Calculated properties

DFT-r2SCAN gives Sc2Ir12P7 (space group P-6) an average interband ε₂ between 800 and 2500 nm of 23.

DFT-r2SCAN predicts that Ta2NiRh5 (space group Pbam) has a magnitude of CQ(Ni) of 1.89 MHz and a Ni NQR frequency ν_NQR (highest line) of 1.01 MHz.

DFT-HSE06 gives ZnC4O4·2H2O (space group C2/c) an electronic contribution to the dielectric constant of 2.64, a refractive index of 1.62, a birefringence of 0.290, a normal-incidence reflectance below the band gap of 0.057 and an electronic part of the polarisability (αel) of 12.8 Å³ per formula unit.

DFT-HSE06 gives a (10-10)-oriented KRhTe2 surface (space group P-3m1) (slab thickness = 14.1 Å) a calculated min. direct gap of 1.123 eV.

r2SCAN+rVV10 gives Nb3MnP4 (space group P-6m2) a maximum on-site magnetic moment of 3.24 Bohr magnetons, a magnetic polarization J of 0.00 T, a modulus of the electron spin polarization P(EF) of 0.00 % and a lowest energy among non-FM spin configurations, referenced to FM of -13 meV per magnetic atom.

DFT-r2SCAN predicts that CaMgAl (space group Amm2) has an unscreened free-carrier plasma energy ħω_p of 3.61 eV, a minimum unscreened ħω_p over polarizations of 2.71 eV, a lowest plasmon excitation energy of 11.58 eV, a quasi-static Q_LSPR (−ε1/ε2) at 633 nm of 0.99, a solar absorptance αs (opaque) of 29 % and a daylight transmittance of a 10 nm film of 31 %.

DFT-r2SCAN predicts that Hf6PdSn (space group Pm-3) has a total spin moment M_spin with spin–orbit coupling (SOC) of 0.65 μB per formula unit.

DFT-HSE06 gives LiSb3O4Cl2 (space group Amm2) (+3% biaxial strain in the (100) plane) a lowest optical phonon frequency at Γ (imaginary shown as negative) of 41.99 cm⁻¹.

r2SCAN + SOC predicts that holes in CdGa4P4S (space group R3m) has a thermopower at 900 K for a doping level of 1e+18 cm⁻³ of 650 μV K⁻¹, a thermopower at 900 K for a doping level of 1e+19 cm⁻³ of 452 μV K⁻¹, a thermopower at 900 K for a doping level of 1e+20 cm⁻³ of 261 μV K⁻¹ and a thermopower at 900 K for a doping level of 1e+21 cm⁻³ of 114 μV K⁻¹.

DFT-HSE06 gives C on N's site next to C on Si's site in beta-Si3N4 (space group P63/m) a total magnetic moment in charge state +3 of 0 Bohr magnetons, a total magnetic moment in charge state +2 of 1 Bohr magnetons, a total magnetic moment in charge state +1 of 0 Bohr magnetons, a total magnetic moment in charge state 0 of 1 Bohr magnetons, a total magnetic moment in charge state -1 of 0 Bohr magnetons and a total magnetic moment in charge state -3 of 0 Bohr magnetons.

DFT-PBEsol predicts that scandium(III) nitride (ScN) (space group P4_2/mnm) (remark: doubtful: the cell is unstable against strain in DFT) has an elastic constant C11 of 96.89 GPa, an elastic constant C12 of 128.2 GPa, an elastic constant C13 of 148.6 GPa, an elastic constant C33 of 246.5 GPa and an elastic constant C44 of 64.23 GPa.

DFT-r2SCAN gives ordered Mg0.75Zn0.25O (space group P4/mmm) a Δa/a (%) per 1% ΔV/V of 0.34 and a percent change in lattice parameter c per 1% change in volume of 0.33.

DFT-HSE06 predicts that Ac2Mn2As2O3 (space group I4/mmm) has a calculated band gap in one spin channel of 1.51 eV.

DFT-r2SCAN gives Zn5GaAl2 (space group Pbam) a L* (CIELAB colour) of 91, an a* coordinate in CIELAB color space of 2, a CIELAB yellow-blue coordinate b* of -5 and a colour coordinate C* (CIELAB) of 5.

DFT-HSE06 predicts that the Ag 3d5/2 XPS peak of BaAg2S2 (space group P-3m1) has a binding energy with respect to the top of the valence band of 365.15 eV.

DFT-r2SCAN gives Y6P2TeSe3 (space group C2/m) an unscreened free-carrier plasma energy ħω_p of 2.67 eV, a minimum unscreened ħω_p over polarizations of 1.89 eV, a lowest plasmon excitation energy of 2.07 eV, a width of the transparency window above the plasmon of 0.00 eV, a quasi-static Q_LSPR (−ε1/ε2) at 633 nm of 0.29 and a solar absorptance αs (opaque) of 51 %.

r2SCAN with HSE06's shift gives amorphous germanium-antimony-selenium (10 at.% Ge, 29 at.% Sb and 61 at.% Se) (remark: a learned potential made the glass; this method failed a lab check: Tauc gap, between like materials) a calculated Tauc band gap of 1.552 eV.

DFT-HSE06 predicts that Mg2FeNb2O8 (space group C2/c) has a calculated bandgap energy of 2.67 eV.

DFT-r2SCAN gives Cu2TiS4 (space group Imma) an enthalpy of formation of -0.76 eV atom⁻¹.

DFT-r2SCAN gives MnPtGa (space group P-62m) a size of the spin moment per manganese atom with spin-orbit interaction included of 3.96 Bohr magnetons and a total spin moment M_spin with spin–orbit coupling (SOC) of 4.06 μB per formula unit.

r2SCAN with HSE06 band edges predicts that an yttrium-on-indium antisite defect in YIn3S6 (space group P2_1/m) (Wyckoff 2e, fractional coordinates (0.98, 0.25, 0.7), defect formation energy minimized over allowed chemical potentials) has a formation energy for EF in the middle of the band gap of 0.04 eV.

r2SCAN+U predicts that Cu2AlCrO4 (space group P-3m1) (600 K) has a median mean free path Λ of thermal energy carriers of 31 nm, a median group speed of heat-conducting phonon modes of 4.2 km s⁻¹ and a median phonon lifetime (heat-carrying modes) of 6.8 ps.

Measurements on CH2ClI (Pna21) find a = 7.967, b = 4.87, c = 21.351 Å (180 K, diffraction, on the paper's own axes). r2SCAN+D3(BJ) predicts that CH2ClI (space group Pna2_1) (under biaxial strain of +1% in the (001) plane) has a lattice parameter a of 8.086 Å, a length of lattice vector b of 4.694 Å, a c of 21.03 Å, a density ρ of 2.936 g/cc, an average nearest-neighbor distance of 1.435 Å and a shortest Cl nearest-neighbour distance of 1.767 Å.

r2SCAN+rVV10 gives cubic LaTe(100) on top of hexagonal BaAgP(10-10) a shortest film–substrate distance of 2.97 Å and an interfacial dipole of -0.304 eV.